1. FeTeMoO6 [P21212]: HSE06 (remark: not the ground state) theoretical band gap 1.97 eV
2. Ti3NTe [Cmcm]: HSE06 theoretical band gap 0.00 eV
3. c-Zr3N4 [I-43d]: r2SCANh theoretical band gap 1.59 eV [experiment: band gap = 1.6 eV (cubic Th3P4 type, direct; spectroscopy combined with theory, soft X-ray spectroscopy)]
4. In7Sb24BS48 [Cm]: HSE06+D3 theoretical band gap 1.90 eV
5. Fe2WAl [Fm-3m]: PBEsol theoretical band gap 0.00 eV
6. MgHf4InC2 [P-6m2]: HSE06 theoretical band gap 0.00 eV
7. Mn6O7F5 [Cm]: HSE06 theoretical band gap 2.98 eV
8. SrHfSnS5 [P21/m]: r2SCAN theoretical band gap 1.20 eV
9. Sr2Cu2CoO2S2 [I4/mmm], (100)-oriented surface, 3.8 Å film: HSE12 theoretical band gap 0.00 eV
10. YSH [P-6m2], +1.6% biaxial strain in the (11-20) plane: HSE06 theoretical band gap 2.67 eV
11. ScRu2In [Fm-3m]: HSE06 theoretical band gap 0.00 eV
12. BaCuIn [P-6m2]: HSE06 theoretical band gap 0.00 eV
13. PbZrO4 [I41/a]: HSE06 theoretical band gap 2.97 eV
14. YCo3B2 [P6/mmm], on the lattice of ScCo3B2: WC theoretical band gap 0.00 eV [experiment: unstrained YCo3B2 (P6/mmm): band gap = 0 eV (a metal, no gap)]
15. 3R-MoSe2: PBE0 theoretical band gap 2.07 eV [experiment: MoSe2 (R3m): optical gap = 1.54 eV (nanostructure, 1 layer, photoluminescence)]
16. Mg3Ga3Si2TaO14 [P321]: HSE06 theoretical band gap 5.41 eV